crystal  symmetry  system  method  remark  result  measured
Ca2Pt3  Cmce  -  r2SCAN meta-GGA  -  elastic constant (C11) 203 GPa; elastic constant (C12) 67.9 GPa; elastic constant (C13) 80.9 GPa; elastic constant (C22) 121 GPa; elastic constant (C23) 85.1 GPa; elastic constant (C33) 137 GPa  -
SrMgNi  Immm  -  r2SCAN meta-GGA  -  colour CIELAB (L*) 82; colour CIELAB (a*) -1; colour CIELAB (b*) 3; colour CIELAB (C*) 3  -
C2/m HgCdO$_2$ (100) grown on P6$_3$mc ZnO (10-10)  -  -  r2SCAN+rVV10 with HSE06 band edges  -  valence offset (film less substrate) 0.320 eV; conduction offset (film less substrate) -0.351 eV  -
CsSbH2Cl8  P-1  W on Sb's site  r2SCAN+rVV10 with HSE06 band edges  further charges may be stable  zero phonon line (hole capture at charge 0) 1.81 eV; relaxation energy (hole capture at charge 0) 0.46 eV; mean phonon energy (hole capture at charge 0) 62 meV; classical barrier to nonradiative capture (hole capture at charge 0) 0.98 eV; emission peak if radiative (hole capture at charge 0) 1.34 eV; emission width at 300 K (hole capture at charge 0) 0.44 eV  -
Sc2S3  P-1  N on S's site, site 2i at 0.34 0.62 0.12, in the growth that favours it most  r2SCAN with HSE06 band edges  -  formation energy with Fermi level in mid gap 1.32 eV  -
TcBe$_3$  Pm-3m  (110) face  r2SCAN meta-GGA  -  surface energy 2.58 J/m²  -
TbSF  P4/nmm  point defect Zr$_{Tb}$  HSE06 hybrid DFT  further charges may be stable; 4f levels left out  transition level above valence band (+1/0) 2.15 eV; transition level below conduction band (+1/0) 0.02 eV  -
Li$_2$MgUS$_4$  P2/m  -  r2SCAN meta-GGA  -  other spins edge below the valence band top 1.76 eV; other spins edge above the conduction band bottom 0.88 eV  -
WSeTe/ZrS$_2$ vdW heterojunction  -  -  HSE06 with r2SCAN's spin-orbit shift  unreliable, as it has next to no gap  computed lower sheet's gap 1.98 eV; computed upper sheet's gap 1.49 eV  -
Li$_2$AgSn$_2$  I4$_1$/amd  -  r2SCAN meta-GGA  -  plasma frequency 4.36 eV; rms Fermi velocity 8.20 ×10⁵ m/s; resistivity times mean free path 23.0 ×10⁻¹⁶ Ω m²; lowest plasma frequency 3.76 eV; highest plasma frequency 4.63 eV; resistivity times mean free path along best axis 20.3 ×10⁻¹⁶ Ω m²  -
C20H44Li2N4  P-1  -  HSE06 hybrid DFT  -  computed least direct gap 4.42 eV; computed band gap with spin-orbit coupling 4.34 eV  -
Na$_3$CeU$_2$Se$_6$  C2/m  -  r2SCAN+rVV10  -  site moments (Ce) 1.09 μB; site moments (U) 2.64 μB  -
SC16 gallium monoarsenide  -  -  r2SCAN meta-GGA  -  energy of formation -0.29 eV per atom  GaAs (F-43m): formation enthalpy = -71 kJ/mol (298 K, thermochemical tables)
CeCo5P3  Pnma  -  r2SCAN meta-GGA  -  volume 12.4 Å³ per atom  -
Fd-3m Ag$_2$MoO$_4$ (110) with a Cmcm TaB (010) overlayer  -  -  r2SCAN+rVV10  this method failed a lab check: work of separation  work of separation 3.81 J/m²  -
Cu2InGaS4  I-42m  -  HSE06 hybrid DFT  -  energy of formation -0.68 eV per atom  -
ZnAl2S4  Fd-3m  at 300 K  r2SCAN meta-GGA  -  frequency below which heat is carried (50%) 61 cm-1; frequency below which heat is carried (90%) 177 cm-1  -
germanium disulphide (GeS$_2$)  P4$_2$/nmc  -  DFT-LDA  -  onset of strong absorption (10 per μm) 2.894 eV; reflectance at 589 nm 26.73 %; refractive index at 589 nm 3.121; extinction coefficient at 589 nm 0.236; refractive index at 193 nm 1.954; extinction coefficient at 193 nm 2.099  GeS2 (amorphous): refractive index = 2.2 (at 589 nm)
Cd$_7$S$_6$Se  R3m  -  DFT (PBEsol)  -  lowest optical phonon at the zone centre (negative if imaginary) 21.31 cm⁻¹  -
MgCd$_2$O$_3$  P-3m1  -  r2SCAN meta-GGA  -  mean electron mass 0.22 electron masses  -
K$_2$PtO$_2$  Cmc2$_1$  -  r2SCAN meta-GGA  -  electrons per atom (filled shells, K 3p) 5.9; band centre from the valence band top (filled shells, K 3p) -14.31 eV; electrons per atom (filled shells, Pt 5d) 8.4; band centre from the valence band top (filled shells, Pt 5d) -2.66 eV; electrons per atom (filled shells, O 2p) 5.1; band centre from the valence band top (filled shells, O 2p) -3.72 eV  -
niobium iron antimonide half-Heusler  -  -  r2SCAN meta-GGA  -  bulk over shear modulus 2.01; longitudinal sound speed 5.87 km/s; transverse sound speed 3.21 km/s; mean sound speed 3.58 km/s; Debye temperature 412 K; minimum lattice thermal conductivity 1.0 W/(m K)  mean speed of sound = 3.473 km/s (polycrystal, 300 K, ultrasonic pulse-echo), Debye temperature = 375 K (polycrystal, calorimetric, C/T vs T² fit below 11 K)
CaYPd4  F-43m  -  r2SCAN meta-GGA  -  interband ε2 (3 eV) 12; interband ε2 (5 eV) 5.7  -
Se substituting for Si at the C54-TiSi$_2$(311)/Si(111) interface  -  1.3×10¹⁴ cm⁻²  r2SCAN meta-GGA  an idealized interface; this method failed its lab check  shift of the electron barrier (doped less clean) -0.02 eV  -
SrDy2O4  Pnma  at 300 K  r2SCAN meta-GGA  -  frequency below which heat is carried in 100 nm grains (50%) 81 cm-1; frequency below which heat is carried in 100 nm grains (90%) 160 cm-1  -
CaMg$_2$As$_2$  P-3m1  -  r2SCAN meta-GGA  -  band gap's slope at 300 K (by vibrations at a fixed lattice) -0.25 meV/K; band gap's zero point shift (by vibrations at a fixed lattice) -70 meV; band gap's shift at 300 K (by vibrations at a fixed lattice) -115 meV  -
Ru2CuAl  Pmmm  -  r2SCAN meta-GGA  -  density of states within about 0.2 eV of the Fermi level 1.311 states/eV per atom; mean Fermi velocity 3.376 10⁵ m/s; Drude plasma energy (mean over directions) 6.715 eV; resistivity times mean free path, ρλ (mean over directions) 5.101 10⁻¹⁶ Ω m²  -
Fddd RuGa$_2$ (010) with an I4/mcm CuAl$_2$ (110) overlayer  -  -  r2SCAN+rVV10  this method failed a lab check: work of separation  work of separation 3.25 J/m²  -
BaInGe$_2$  Pnma  -  r2SCAN meta-GGA  -  interband ε2 (3 eV) 16; interband ε2 (5 eV) 5.9  -
Sc$_2$Ir$_2$Zn  Immm  -  r2SCAN meta-GGA  -  states at Fermi level with spin-orbit coupling 0.54 per eV per atom; cohesive energy with spin-orbit coupling 5.30 eV/atom  -
Tl2ThCl6  P21/c  -  r2SCAN+rVV10  -  electrons per atom (filled shells, Cl 3p) 5.4; band centre from the valence band top (filled shells, Cl 3p) -1.56 eV  -
amorphous Si4O5N2  -  Fe on Si's site  HSE06 hybrid DFT  this method missed its lab check in oxides; a learned potential made the glass; HSE06 spreads holes too much in silica; often inside a band  standard deviation over sites of the vertical level above valence band (charge -1 to -2) 0.97 eV  -